Mg2TaN3 (space group C2/c) | an independent-particle absorption spectrum (r2SCAN, shifted to HSE06's gap) | electronic contribution to the relative permittivity at the independent-particle level 7.43 | polarization-dependent absorption edge shift 0.48 eV | theoretical offset of the absorption edge above E<sub>g</sub> 1.14 eV
MgIr2B2 (space group Fddd), (111) surface | the study of adsorption in BEEF-vdW (on RPBE's structures) | BEEF-vdW ensemble uncertainty in the O adsorption energy 0.25 eV
ordered Hf<sub>0.5</sub>Zr<sub>0.5</sub>O<sub>2</sub> (space group I4<sub>1</sub>/a, tetragonal) | DFT-HSE06 | theoretical band gap 5.98 eV
Ca<sub>2</sub>F<sub>6</sub>Pb (space group P-3m1, trigonal), -0.5% biaxial strain in the (11-20) plane | DFT-PBE | theoretical band gap 4.85 eV
Ti2AlN (space group P63/mmc), -2% biaxial strain in the (0001) plane | BLYP | electronic density of states near the Fermi level (within about 0.2 eV) 0.482 states/eV per atom | energy relative to the unstrained structure 10.59 meV atom⁻¹ | average in-plane stress (tensile positive) -6.492 GPa
Rh<sub>2</sub>Sb<sub>2</sub>Sr (space group I4/mmm, tetragonal) | DFT-r2SCAN | calculated density 7.80 g cm⁻³ | cohesive energy (E<sub>coh</sub>) 4.29 eV per atom | DOS at the Fermi level 0.64 per eV per atom
H<sub>8</sub>MnPa (space group Amm2, orthorhombic) | the learned potential PET-OMATPES, at its own relaxed structure and not DFT's | MLIP-relaxed volume 6.61 Å^3/atom | formation energy from a machine learning potential at its own optimized geometries -0.148 eV per atom | MLIP energy above competing phases (MLIP-relaxed structures) 77 meV atom⁻¹
tetragonal AgI (space group P4/nmm) | r2SCAN+rVV10 | formation enthalpy -0.27 eV per atom; vs experiment: AgI (ZnS type): formation enthalpy -61.9 kJ/mol
stishovite (silica) (space group P4<sub>2</sub>/mnm, tetragonal) | HSE06@PBE | theoretical band gap 7.52 eV; vs experiment: optical gap 8.75 eV (single crystal, 290 K, optical absorption threshold)
Ga<sub>2</sub>Mg<sub>3</sub>SiY<sub>3</sub> (space group P-62m, hexagonal) | DFT-r2SCAN | net magnetization 0.00 μ_B/atom
AsInMn (space group P4/nmm, tetragonal) | DFT-r2SCAN | calculated density 5.70 g cm⁻³ | cohesive energy (E<sub>coh</sub>) 3.05 eV per atom | DOS at the Fermi level 0.20 per eV per atom
C<sub>5</sub>ErNb<sub>4</sub> (space group R-3m, rhombohedral) | DFT-r2SCAN | calculated density 8.37 g cm⁻³ | formation energy with respect to competing phases 6 meV atom⁻¹ | DOS at the Fermi level 0.31 per eV per atom
Sb3GaSeS3Te2 (space group Cm), sheet, 1 layer | r2SCAN+D3(BJ) | cleavage energy 0.32 J m⁻²
rutile germanium dioxide (space group P4<sub>2</sub>/mnm, tetragonal) | PBEsol on HSE06 bands + spin-orbit coupling | direction-averaged μ<sub>e</sub> at room temperature 400.3 cm2/V·s | basal-plane component of the electron mobility tensor at room temperature 351.1 cm2/V·s | μ<sub>n</sub> (∥ c, T = 300 K) 498.7 cm2/V·s | average electron mobility in the strained plane at room temperature 424.9 cm2/V·s | μ<sub>n</sub> (300 K, normal to strain plane) 351.1 cm2/V·s
Br<sub>4</sub>Mg<sub>5</sub>Sb<sub>2</sub> (space group C2, monoclinic) | r2SCAN+rVV10 | electron Fröhlich coupling constant α 0.99 | E<sub>b</sub> of the large electron polaron 28.1 meV | mean LO-phonon energy E<sub>LO</sub> 28 meV | zero-frequency permittivity ε(0) used in polaron modelling 7.5
Al<sub>3</sub>As<sub>2</sub>P (space group P3m1, trigonal) | DFT-PBEsol | formation enthalpy -0.47 eV per atom
BiF<sub>6</sub>La (space group P-6m2, hexagonal) | DFT-r2SCAN | atomic volume 13.3 Å^3/atom
Be3ZnS2Te2 (space group R3m), (11-20) surface, 3.8 Å film | vdW-DF-cx | E<sub>vac</sub> − E<sub>VBM</sub> 6.09 eV
half-Heusler titanium cobalt antimonide (space group F-43m, cubic), -1.2% biaxial strain in the (001) plane | DFT-PBEsol | total (electronic + ionic) dielectric constant 29.9
AlBO<sub>4</sub>V (space group Cmcm, orthorhombic) | r2SCAN+U | largest local moment 2.18 μB | saturation magnetization 0.00 T | E(lowest non-FM order) − E(FM) -266 meV per magnetic atom
BClSSe<sub>2</sub>Tl<sub>4</sub> (space group Cm, monoclinic) | DFT-r2SCAN | calculated density 6.52 g cm⁻³ | formation energy with respect to competing phases 48 meV atom⁻¹ | cohesive energy (E<sub>coh</sub>) 3.22 eV per atom
rock-salt SrS (space group Fm-3m) | DFT-r2SCAN | atomic volume 27.6 Å^3/atom; vs experiment: volume 27.26 Å³/atom (diffraction)
AsLiMn<sub>4</sub>S<sub>3</sub> (space group P3m1, trigonal) | DFT-r2SCAN | atomic volume 20.3 Å^3/atom
CrF<sub>6</sub>Mn<sub>2</sub> (space group P2<sub>1</sub>/c, monoclinic) | r2SCAN+rVV10 | theoretical band gap 1.47 eV
Bi2AuGeSe5 (space group P2/m) | DFT-r2SCAN | high-frequency relative permittivity 18.72
Na<sub>2</sub>S<sub>4</sub>Sr<sub>2</sub>Te (space group C2/m, monoclinic) | DFT-r2SCAN | calculated density 3.30 g cm⁻³ | formation energy with respect to competing phases 130 meV atom⁻¹ | cohesive energy (E<sub>coh</sub>) 3.66 eV per atom
Br<sub>3</sub>RbSr (space group Pnma, orthorhombic) | DFT-r2SCAN | calculated density 3.54 g cm⁻³ | formation energy with respect to competing phases 9 meV atom⁻¹ | cohesive energy (E<sub>coh</sub>) 3.57 eV per atom
silver (space group Fm-3m, cubic) | DFT-r2SCAN | atomic volume 17.3 Å^3/atom; vs experiment: volume 17.06 Å³/atom (diffraction)
RuI2F4 (space group P-1) | r2SCAN+rVV10 | largest local moment 1.12 μB | saturation magnetization 0.00 T | E(lowest non-FM order) − E(FM) -9 meV per magnetic atom
BrIN<sub>2</sub>O<sub>6</sub> (space group P1, triclinic) | r2SCAN+D4 | formation enthalpy -0.16 eV per atom
CInTi<sub>2</sub> MAX phase | PBEsol with the coupling to phonons | electronic specific heat coefficient γ 3.08 mJ/(mol K²)
Cl<sub>4</sub>ILaTl<sub>2</sub> (space group P4/mmm, tetragonal) | DFT-PBEsol | total (electronic + ionic) dielectric constant 26.8